| Crystal | Symmetry | Functional | Result | measured |
|---|---|---|---|---|
| rocksalt CrN | #225 | r²SCAN | orientation-averaged linear expansion coefficient α(300 K) 5.8 ppm/°C; mean coefficient of linear thermal expansion from 300 to 1000 K 7.4 ppm/°C; full-QHA average linear expansion coefficient α at room temperature 5.9 ppm/°C; Gruneisen constant at room temperature 1.34; thermal pressure slope α_V·K_T at room temperature 4.5 MPa/K; ZPE-induced relative change in equilibrium volume 0.76 % of volume | CrN (Fm-3m): linear thermal expansion coefficient 9.4 10⁻⁶/K (film, industrial PVD coating) |
| orthorhombic ScGe2 | #63 | r²SCAN | orientation-averaged linear expansion coefficient α(300 K) 14.1 ppm/°C; mean coefficient of linear thermal expansion from 300 to 1000 K 14.9 ppm/°C; full-QHA average linear expansion coefficient α at room temperature 15.2 ppm/°C; electronic contribution to the thermal expansion coefficient 0.1 ppm/°C; Gruneisen constant at room temperature 1.61; thermal pressure slope α_V·K_T at room temperature 3.5 MPa/K | - |
| benitoite-type BaSi4O9 | - | r²SCAN | orientation-averaged linear expansion coefficient α(300 K) 3.0 ppm/°C; mean coefficient of linear thermal expansion from 300 to 1000 K 4.4 ppm/°C; full-QHA average linear expansion coefficient α at room temperature 3.0 ppm/°C; Gruneisen constant at room temperature 0.61; thermal pressure slope α_V·K_T at room temperature 1.3 MPa/K; ZPE-induced relative change in equilibrium volume 0.68 % of volume | - |
| tetragonal Ba4Hf3O10 | #139 | r²SCAN | orientation-averaged linear expansion coefficient α(300 K) 7.3 ppm/°C; mean coefficient of linear thermal expansion from 300 to 1000 K 8.2 ppm/°C; full-QHA average linear expansion coefficient α at room temperature 7.7 ppm/°C; Gruneisen constant at room temperature 1.36; thermal pressure slope α_V·K_T at room temperature 3.1 MPa/K; ZPE-induced relative change in equilibrium volume 0.47 % of volume | - |
| alpha-quartz-type GaAsO4 | #152 | r²SCAN | orientation-averaged linear expansion coefficient α(300 K) 9.0 ppm/°C; mean coefficient of linear thermal expansion from 300 to 1000 K 10.6 ppm/°C; full-QHA average linear expansion coefficient α at room temperature 9.3 ppm/°C; Gruneisen constant at room temperature 0.46; thermal pressure slope α_V·K_T at room temperature 0.97 MPa/K; ZPE-induced relative change in equilibrium volume 0.80 % of volume | - |
| TiTaC2 | P4/mmm | r²SCAN | orientation-averaged linear expansion coefficient α(300 K) 5.7 ppm/°C; mean coefficient of linear thermal expansion from 300 to 1000 K 6.9 ppm/°C; full-QHA average linear expansion coefficient α at room temperature 5.9 ppm/°C; Gruneisen constant at room temperature 1.82; thermal pressure slope α_V·K_T at room temperature 5.1 MPa/K; ZPE-induced relative change in equilibrium volume 0.60 % of volume | - |
| hexagonal LaPdIn | #189 | r²SCAN | orientation-averaged linear expansion coefficient α(300 K) 14.4 ppm/°C; mean coefficient of linear thermal expansion from 300 to 1000 K 14.7 ppm/°C; full-QHA average linear expansion coefficient α at room temperature 15.5 ppm/°C; electronic contribution to the thermal expansion coefficient 0.1 ppm/°C; Gruneisen constant at room temperature 2.00; thermal pressure slope α_V·K_T at room temperature 3.4 MPa/K | - |
| cubic Bi12GeO20 | #197 | r²SCAN | orientation-averaged linear expansion coefficient α(300 K) 16.0 ppm/°C; mean coefficient of linear thermal expansion from 300 to 1000 K 16.8 ppm/°C; Gruneisen constant at room temperature 1.36; thermal pressure slope α_V·K_T at room temperature 2.9 MPa/K; ZPE-induced relative change in equilibrium volume 0.58 % of volume; equilibrium volume at room temperature 16.31 Å^3/atom | linear thermal expansion coefficient 16.8 10⁻⁶/K (cubic), volume 15.82 Å³/atom (diffraction) |
| rocksalt ScS | - | r²SCAN | orientation-averaged linear expansion coefficient α(300 K) 13.1 ppm/°C; mean coefficient of linear thermal expansion from 300 to 1000 K 14.2 ppm/°C; full-QHA average linear expansion coefficient α at room temperature 14.1 ppm/°C; electronic contribution to the thermal expansion coefficient 0.2 ppm/°C; Gruneisen constant at room temperature 1.90; thermal pressure slope α_V·K_T at room temperature 4.1 MPa/K | - |
| TiB | Pnma | r²SCAN | orientation-averaged linear expansion coefficient α(300 K) 6.0 ppm/°C; mean coefficient of linear thermal expansion from 300 to 1000 K 7.6 ppm/°C; full-QHA average linear expansion coefficient α at room temperature 6.1 ppm/°C; electronic contribution to the thermal expansion coefficient 0.1 ppm/°C; Gruneisen constant at room temperature 1.34; thermal pressure slope α_V·K_T at room temperature 3.8 MPa/K | linear thermal expansion coefficient 8.6 10⁻⁶/K |
| thortveitite-type Sc2Si2O7 | - | r²SCAN | orientation-averaged linear expansion coefficient α(300 K) 2.7 ppm/°C; mean coefficient of linear thermal expansion from 300 to 1000 K 4.1 ppm/°C; full-QHA average linear expansion coefficient α at room temperature 2.8 ppm/°C; Gruneisen constant at room temperature 0.58; thermal pressure slope α_V·K_T at room temperature 1.4 MPa/K; ZPE-induced relative change in equilibrium volume 0.66 % of volume | linear thermal expansion coefficient 5.37 10⁻⁶/K (ceramic, 298 to 1723 K) |